compound  symmetry  case  method  electron-phonon resistivity at 300 K [μΩ·cm]  experiment
Cu2In  Fd-3m, cubic  -  PBEsol  7.1  -
GaAlNAs  P3m1  at 9 GPa  PBEsol  36.7  -
CaIrCoSi2  I-4m2, tetragonal  -  PBEsol  12.3  -
Zr2PS2  R-3m, rhombohedral  -  PBEsol  64.8  -
Zn3Al2  I4/mmm  -  PBEsol  4.0  -
BaSrCuAg  F-43m, cubic  at the lattice parameters of BaSrPdAg  PBEsol  27.8  -
TiPtCu4  F-43m, cubic  -  PBEsol  26.5  -
Ni5Ir  P-62m, hexagonal  -  PBEsol  18.0  -
CaCu4Al  Cmmm  -  r2SCAN  8.4  -
ScZnSn  P6_3/mmc, hexagonal  -  r2SCAN  26.0  -
dititanium carbide  Fd-3m, cubic  -  r2SCAN  27.0  -
SrZn2PtGe  I4mm  -  r2SCAN  18.7  -
ReB2-type osmium diboride  -  -  PBEsol with spin–orbit coupling  48.0  OsB2 (orthorhombic, Pmmn): resistivity = 36 μΩ cm (ceramic, 300 K, four-probe ac resistivity)
Ca3Zn3Al  Cmcm, orthorhombic  -  r2SCAN  33.0  -
BiIn3Te2  I4/mmm, tetragonal  -  r2SCAN  24.0  -
Sc2RuAg  P4/mmm, tetragonal  -  r2SCAN  12.0  -